{"formula": "Ti5Si3 (P63/mcm, Z = 2)", "source": "lab-measured", "volume of the conventional unit cell [Å³]": 247.3}